Calculated properties

formula; symmetry; case; functional; remark; highest optical phonon frequency at Γ [cm-1]; expt.
tetragonal ordered Mg0.5Cd0.5S; I-42d, tetragonal; -; r²SCAN; without LO-TO splitting; 350; -
beta-VO(SO4); Pnma; -; r2SCAN+U; without LO-TO splitting; 1216; -
cubic NiIn2; Fm-3m, cubic; +2% (001) biaxial strain; WC; without LO-TO splitting; 176; -
ZrNbV4; F-43m; +0.5% uniaxial strain along [111]; PET-OMAD-S (machine-learned potential); without LO-TO splitting; 319; -
orthorhombic MgPd5; Cmmm, orthorhombic; biaxially strained by +2.4% in the (001) plane, cell otherwise fixed; EAM (force field); without LO-TO splitting; 312; -
tetragonal MgNb2O6; P42/mnm, tetragonal; -; r²SCAN; without LO-TO splitting; 864; MgNb2O6 (Pbcn): highest zone-centre phonon = 906.8 cm⁻¹ (powder, doped, Raman)
trigonal Sn5MgS4Te2; P3m1, trigonal; -; GGA-PBEsol; without LO-TO splitting; 298; -
monoclinic ordered MgGe0.5Si0.5O3; Cc, monoclinic; -; rigid-ion Morse (force field); without LO-TO splitting; 1001; -
tetragonal LaNiBN; P4/nmm, tetragonal; -; GGA-PBEsol; without LO-TO splitting; 1007; -
zircon-type LuVO4; I41/amd, tetragonal; -; vdW-DF2; without LO-TO splitting; 857; highest zone-centre phonon = 899 cm⁻¹ (Raman)
AlGaS2Se; Cm; -; GGA-PBEsol; without LO-TO splitting; 426; -
rhombohedral Pb3CdS2Se2; R3m, rhombohedral; -4.5% axial strain in the [11-20] direction; GGA-PBEsol; without LO-TO splitting; 237; -
hexagonal FrLuS2; P63/mmc, hexagonal; same cell size and shape as FrLuSe2; GGA-PBEsol; without LO-TO splitting; 250; -
Heusler Co2MnGa; -; +1.6% axial strain in the [110] direction; GGA-PBEsol; without LO-TO splitting; 274; Co2MnGa (Fm-3m): highest zone-centre phonon = 260 cm⁻¹ (film, room-temperature infrared reflectance and transmittance)
monoclinic Bi2S3; P21/m, monoclinic; same cell size and shape as Bi2Se3; r²SCAN; without LO-TO splitting; 268; -
hexagonal La5Sn3Br; P63/mcm, hexagonal; -; r²SCAN; without LO-TO splitting; 162; -